* P4mm BaTiO3(100) on P-4m2 InGaSb2(001) [zincblende (100)]: r2SCAN+rVV10 shortest distance across the interface 1.97 Å
* C2H9BKN (P2_1/c): r2SCAN+rVV10 shifted to the HSE06 gap threshold energy for direct absorption of 1 per micrometer 5.23 eV, theoretical absorption threshold measured from the band-gap energy 0.21 eV, threshold energy for direct absorption of 10 per micrometer 5.77 eV, α_dir(589 nm) 0.00 per μm, maximum theoretical PV efficiency for a 0.5-micrometer-thick absorber (direct absorption only) 0.0 %
* Al2BP2As (P3m1), biaxially strained by -1.5% in the (10-10) plane: evGW0@r2SCAN theoretical energy band gap 1.80 eV
* C22H18F4I2N2S2 (P-1): r2SCAN+rVV10 me* at 10° from b 1.7 m₀, electron effective mass along a direction 29° from [10−1] 5.3 m₀, electron effective mass along a direction 22° from [111] 16 m₀
* CaBi2O4 (Imma): r2SCAN with spin–orbit coupling 900 K thermoelectric power (TEP) without doping -118 μV/K
* YLaLi2Se4 (P2/m): r2SCAN occupation n_5d per La atom 1.8, occupation n_4f per La atom 0.2, DOS-weighted average of E − E_VBM over occupied La 4f states -1.02 eV, occupation n_4d per Y atom 1.8, occupation n_4p per Se atom 4.9, DOS-weighted average of E − E_VBM over occupied Se 4p states -1.64 eV
* BiLaO4 (C2/c): PBEsol (remark: without LO-TO splitting) ω_max(Γ) 602 cm^-1
* Ga3InP4 (P-4m2): r2SCAN+rVV10 theoretical lowest direct bandgap 1.746 eV
* BiCu (Pmma): r2SCAN+D3(BJ) maximum first-shell Cu–neighbour separation r_max 3.197 Å
* Pt2Ir2W (P4/m), (1,1) superlattice: r2SCAN-L density of states N(E) averaged over approximately EF ± 0.4 eV 0.995 states/eV per atom
* (0001)-oriented ScYO2 surface (R-3m): PBEsol surface energy per unit area 1.18 J m-2
* VBr2 (P-3m1), T/K = 300: r2SCAN+U+rVV10 third-order force as a percentage of the second-order force for classical thermal displacements 20, percentage contribution of four-phonon processes to the scattering of heat-carrying phonons 14, tunnelling contribution as a percentage of thermal conductivity 0.00
* ZnSr2SbP (P-6m2): r2SCAN+rVV10 mean atomic volume 28.1 A^3/atom
* SnPd7As2 (I4/mmm): r2SCAN Pd 4d PDOS at EF (states/eV/Pd atom) 0.42, Sn 5s PDOS at EF (states/eV/Sn atom) 0.076, Sn 5p PDOS at EF (states/eV/Sn atom) 0.46, As 4s PDOS at EF (states/eV/As atom) 0.054, As 4p PDOS at EF (states/eV/As atom) 0.60
* Ba10N5ClF4 (R-3m): r2SCAN mean atomic volume 23.9 A^3/atom
* L12 Pt3Fe (Pm-3m): r2SCAN density of states N(E) averaged over approximately EF ± 0.4 eV 0.793 states/eV per atom, spin polarization near the Fermi level -31.63 %, maximum phonon frequency at Γ (simulation cell) 216.4 cm^-1, maximum site-projected spin moment 3.583 μB [experiment: ordered moment = 3.3 μB (for Fe, neutron diffraction)]